Hydrogen
First ionization energy: 13.60 eV

Helium
First ionization energy: 24.59 eV

Lithium
First ionization energy: 5.39 eV

Beryllium
First ionization energy: 9.32 eV

Boron
First ionization energy: 8.30 eV

Carbon
First ionization energy: 11.26 eV